Calculated properties

r²SCAN run on Au2Zn [I4/mmm, #139] finished: interband part of Im ε(ω) at a photon energy of 0.5 eV = 57, interband part of Im ε(ω) at a photon energy of 0.75 eV = 45, interband part of Im ε(ω) at a photon energy of 1 eV = 29, interband part of Im ε(ω) at a photon energy of 1.25 eV = 11, interband part of Im ε(ω) at a photon energy of 1.5 eV = 5.5, interband part of Im ε(ω) at a photon energy of 2 eV = 5.8
r²SCAN run on La2Mg3Ru2 [C2/m] finished: volume-normalised absorption cross-section of a small spherical particle in water over 400–700 nm = 14 μm²/μm³, volume-normalised absorption cross-section of a small spherical particle in water over 700–1350 nm = 4.5 μm²/μm³
r²SCAN+rVV10 run on (010)-oriented Ba2InBi2F surface [P2_12_12_1, #19] finished: specific surface energy = 0.66 J/m²
r²SCAN run on SrZnSn3 [I4mm, #107] finished: Zn 3d orbital occupancy per atom = 10, barycentre of the filled part of the Zn 3d band referenced to the Fermi energy = -7.82 eV, Sn 5s orbital occupancy per atom = 1.6, barycentre of the filled part of the Sn 5s band referenced to the Fermi energy = -7.29 eV, Sn 5p orbital occupancy per atom = 3.1, barycentre of the filled part of the Sn 5p band referenced to the Fermi energy = -3.00 eV
r²SCAN run on YScO2Se [P2_1/m, #11] finished: vibrational free energy F_vib at T = 50 K = 54 meV/atom, vibrational free energy F_vib at T = 100 K = 52 meV/atom, vibrational free energy F_vib at T = 200 K = 40 meV/atom, vibrational free energy F_vib at T = 298 K = 20 meV/atom, vibrational free energy F_vib at T = 600 K = -81 meV/atom, vibrational free energy F_vib at T = 1000 K = -272 meV/atom
optB86b-vdW run on Ba3As2S6 [R3c] finished: mean atomic volume = 27.4 Å³/atom
r²SCAN run on SnSiF6 [C2/c, #15] finished: F rms displacement from equilibrium along a, ⟨u_a²⟩^(1/2), at 298 K = 0.128 Å, rms displacement u_rms of F along [010] at T = 298 K = 0.138 Å, rms displacement of F along c at 298 K = 0.137 Å
r²SCAN run on Sc2Fe [I4/mmm, #139] (remark: the magnetic order is undecided) finished: maximum local moment m_max = 0.37 μ_B, magnetization = 0.00 T, magnitude of the spin polarisation of the Fermi-level density of states = 0.00 %, energy gain of the FM state over the most stable alternative spin configuration = -2.8 meV per magnetic atom
r²SCAN run on CaNi2P2 [I4/mmm, #139] finished: resistivity at 300 K with current parallel to a = 18 uOhm cm, electrical resistivity along the c axis at 300 K = 9.6 uOhm cm
PET-OMAD-S (machine-learned potential) run on WPt2 [Immm], at 12 GPa finished: frequency of the lowest Γ-point optical mode (negative values denote imaginary frequencies) = 118.0 cm^-1
r²SCAN+U run on FeGeSbO6 [P-31c, #163] finished: shortest Ge–O bond length = 1.90 Å, shortest Sb–O bond length = 1.98 Å, shortest Fe–O bond length = 2.07 Å
r²SCAN with HSE06 band edges run on BaNdGaO4 [P2_12_12_1, #19], point defect Mg_Nd, in the growth environment that most promotes this defect (remark: further charges may be stable) finished: E_f(q = +2, E_F = E_VBM) = 1.38 eV, E_f(q = +1, E_F = E_VBM) = 2.18 eV, E_f(q = 0, E_F = E_VBM) = 2.92 eV, E_f(q = -1, E_F = E_VBM) = 4.03 eV
r²SCAN run on MnRh5Zn4 [P4/mmm] finished: C11 = 257 GPa, C12 = 157 GPa, C13 = 159 GPa, C33 = 257 GPa, C44 = 114 GPa, C66 = 116 GPa
r²SCAN+rVV10 with HSE06 band edges run on In8As7P [F-43m], P vacancy, in the growth that favours it most (remark: further charges may be stable) finished: E_form (E_F at midgap) = 1.74 eV
r²SCAN run on Tb2Al3Ge4 [Cmce] finished: resistivity–mean free path product along the worst axis = 71.7 ×10⁻¹⁶ Ω m²
r²SCAN run on ScCo6Ga5 [Cmmm, #65] finished: ⟨V_Bader⟩(Sc) = 9.2 Å3, ⟨V_Bader⟩(Co) = 12.7 Å3, ⟨V_Bader⟩(Ga) = 12.2 Å3
HSE06 run on SnSeS [C2/m, #12] finished: theoretical monolayer energy gap = 1.71 eV
SevenNet-0+D3(BJ) (machine-learned potential) run on C10H10Br6IN2P [C2/m, #12] (remark: doubtful: it relaxed to a cell whose proportions differ from the given one's by over 8%) finished: E_form = -0.21 eV/atom
r²SCAN run on Sc3Ni4Si4 [Immm, #71] finished: B_0 = 151 GPa
r²SCAN with spin–orbit coupling run on Rb3MgH5 [I4/mcm, #140], hole transport finished: Seebeck coefficient (1e+18 cm⁻³ doping, 900 K) = 678 μV K⁻¹, Seebeck coefficient (1e+19 cm⁻³ doping, 900 K) = 480 μV K⁻¹, Seebeck coefficient (1e+20 cm⁻³ doping, 900 K) = 285 μV K⁻¹, Seebeck coefficient (1e+21 cm⁻³ doping, 900 K) = 108 μV K⁻¹
PBEsol+SOC run on URhSn5 [P4/mmm, #123] finished: magnetic moment = 0.26 μB/atom
r²SCAN+rVV10 run on amorphous La-Al-O-N (cation ratio La:Al = 66:34, N/(N+O) = 0.16) (remark: a learned potential made the glass) finished: mass density (ρ) = 5.49 g/cm3
r²SCAN run on RbAlF4 [P4/mbm] finished: mean atomic volume = 13.7 Å³/atom; vs measured: volume = 13.75 Å³/atom (diffraction)
r²SCAN run on AgC3O5N5 [P2_1/c, #14] finished: shear modulus G = 6.7 GPa, tensile modulus = 16.9 GPa, Poisson's ratio σ = 0.27, calculated density = 2.73 g/cm3, incompressibility K = 8.2 GPa, elastic anisotropy index Aᵁ = 4.1
SevenNet-0 (machine-learned potential) run on Ba2Pt2Zn [R-3m, #166], keeping the Ba2Rh2Zn lattice (remark: doubtful: it relaxed to a cell whose proportions differ from the given one's by over 8%) finished: frequency of the lowest Γ-point optical mode (negative values denote imaginary frequencies) = 46.15 cm^-1
HISS run on In3Al3P5As [Cm, #8], keeping the In3Al3P5Sb lattice finished: theoretical lowest direct band-gap energy E_dir = 2.528 eV
MACE-MPA-0 (machine-learned potential) run on Mg2NbAg3 [P4/mmm, #123] finished: frequency of the lowest Γ-point optical mode (negative values denote imaginary frequencies) = 59.64 cm^-1
r²SCAN+rVV10 run on CsRbSnTeS2 [C2/m] finished: Cs 5p orbital occupancy per atom = 6.0, occupied Cs 5p band centre relative to the VBM = -7.97 eV, Rb 4p orbital occupancy per atom = 6.0, occupied Rb 4p band centre relative to the VBM = -10.46 eV, Sn 5s orbital occupancy per atom = 1.2, occupied Sn 5s band centre relative to the VBM = -7.94 eV
r²SCAN+rVV10 run on PmPdSb [F-43m, #216] finished: m_e* = 0.54 m₀
r²SCAN+rVV10 with HSE06 band edges run on ZrOTe [P4/nmm], interstitial H finished: (1+/1-) thermodynamic transition level above the valence band edge = 0.38 eV, (1+/1-) thermodynamic transition level below the conduction band edge = 0.91 eV
r²SCAN+U run on InCrF6 [R-3, #148] finished: shear modulus G = 31.7 GPa, tensile modulus = 70.5 GPa, Poisson's ratio σ = 0.11, calculated density = 4.46 g/cm3, incompressibility K = 25.2 GPa, elastic anisotropy index Aᵁ = 3.9
r²SCAN run on Ti2V3Mo [R-3m, #166] finished: mean atomic volume = 15.2 Å³/atom